Crystal  Symmetry  Case  Method  Remark  Mean atomic volume [Å3/atom]  measured
Ni12AlSi3  P4/mmm  -  DFT (r2SCAN)  -  11  -
tetragonal BiY₂O₂  #139  uniaxial [100] strain of +1.2%  MACE-MPA-0 (machine-learned potential)  -  21  -
LaTi2CoIr  Cmcm  -  hybrid DFT (HSE06)  -  19  -
monoclinic La₂Ti₂O₇ (lanthanum dititanate)  #4  -  r2SCAN+U  -  13  volume 12.65 Å³/atom (diffraction)
orthorhombic Ti₃Al (trititanium aluminide)  #59  -  DFT-PBEsol  -  16  Ti3Al (P63/mmc): volume 16.72 Å³/atom (300 K, diffraction)
cubic Laves phase lanthanum dialuminide  -  -  DFT (r2SCAN)  -  22  -
HfZr2Rh  Cmcm  -  DFT (r2SCAN)  -  21  -
MgCdHg2Se4  P3m1  -  PET-OMAD-S+D3(BJ) (machine-learned potential)  -  27  -
cubic ZnIrNiTa  #216  -  DFT (r2SCAN)  -  14  -
GdBN2  R-3c  -  DFT (r2SCAN)  -  11  -
monoclinic PaAcSr₂As₄  #10  -  r2SCAN+rVV10  -  30  -
monoclinic yttria  -  -  DFT (r2SCAN)  -  14  Y2O3 (Ia-3): volume 14.87 Å³/atom (diffraction)
Ti2VC2  R-3m  -  PET-OMat-S (machine-learned potential)  -  11  -
tetragonal ordered Ga₀.₇₅Al₀.₂₅P  #121  -  DFT (r2SCAN)  -  20  -
triclinic Zn₂Ag₃Cu₃Ba₈  #1  -  DFT (r2SCAN)  -  35  -
cubic InPdNiSc  #216  -  DFT (r2SCAN)  -  16  -
Fe7Pd9  I4/mmm  +1% biaxial strain in the (110) plane  DFT (r2SCAN)  not the ground state  14  -
trigonal Ca₃SeTe₂  #164  -  DFT-PBEsol  -  29  -
RhO2  I4/m  -  DFT-PBEsol  -  13  -
tetragonal V₃HfP₂  #107  +0.75% equibiaxial strain in (110)  HISS  -  14  -
orthorhombic Zn₂Au₉Sc₃  #71  -  DFT (r2SCAN)  -  18  -
orthorhombic BiSnNi₂  #59  -  DFT (r2SCAN)  -  18  -
hexagonal In₂BiScO₆  #187  -  DFT-PBEsol  -  14  -
zinc blende mercury(II) oxide  -  -  MACE-MPA-0 (machine-learned potential)  -  19  HgO (Imm2): volume 16.13 Å³/atom (diffraction)
rhombohedral HfKTe₂  #160  -  DFT-PBEsol  doubtful: it relaxed to a cell whose proportions differ from the given one's by over 8%  30  -
tetragonal RuTa₈  #139  -  MACE-MPA-0 (machine-learned potential)  -  18  -
hexagonal Pt₂Si₃  #194  at p = 4 GPa  DFT (LDA)  -  15  -
orthorhombic AuRbSe₂  #63  -  r2SCAN+rVV10  -  37  -
tetragonal CaKCsBr₄  #107  -  r2SCAN+rVV10  -  38  -
orthorhombic Ga₈Cu₃Y₃  #71  -  DFT (r2SCAN)  -  17  -
Ti2ZnAl  P4/mmm  -  DFT (r2SCAN)  -  16  -
orthorhombic RuY₂B₆  #55  -  DFT (r2SCAN)  -  11  -